First-principles data

Mg2ScTaO6 [R3]; r2SCAN meta-GGA (remark: without LO-TO splitting); highest zone-center phonon 790 cm⁻¹
TaAg2 [Cmcm]; PET-OMat-S (machine-learned potential) (remark: without LO-TO splitting); highest zone-center phonon 178 cm⁻¹
MoRu₂Co [Pmm2]; SevenNet-l3i5 (machine-learned potential) (remark: without LO-TO splitting); highest zone-center phonon 226 cm⁻¹
bismuth thiobromide [P3m1]; r2SCAN+D3(BJ) (remark: without LO-TO splitting); highest zone-center phonon 259 cm⁻¹; vs observed: BiSBr (Pnma): highest zone-centre phonon 286.7 cm⁻¹ (Raman spectroscopy)
Zn₂SiSe₄ [Fd-3m]; DFT (PBEsol) (remark: without LO-TO splitting); highest zone-center phonon 345 cm⁻¹
PbCd₃SeTe₃ [R3m]; PET-OMAD-S (machine-learned potential) (remark: without LO-TO splitting); highest zone-center phonon 173 cm⁻¹
Ta₂TiN₃ [P-62c]; DFT (PBEsol) (remark: without LO-TO splitting); highest zone-center phonon 732 cm⁻¹
CsRb3Na2Li2Te4 [Fmm2]; PET-OMat-S (machine-learned potential) (remark: without LO-TO splitting); highest zone-center phonon 247 cm⁻¹
ZrCoAs [F-43m], (001)-plane biaxial strain: +2.4%, cell clamped out of plane; PET-OMat-S (machine-learned potential) (remark: without LO-TO splitting); highest zone-center phonon 229 cm⁻¹
Lu₂Ga [I4/mmm]; MACE-MPA-0 (machine-learned potential) (remark: without LO-TO splitting); highest zone-center phonon 133 cm⁻¹
Rb₂MoSe₄ [Pnma]; r2SCAN+rVV10 (remark: without LO-TO splitting); highest zone-center phonon 367 cm⁻¹
Li₂CdThTe₄ [P2/m]; DFT (PBEsol) (remark: without LO-TO splitting); highest zone-center phonon 270 cm⁻¹
Zr11VO24 [P1]; r2SCAN meta-GGA (remark: without LO-TO splitting); highest zone-center phonon 776 cm⁻¹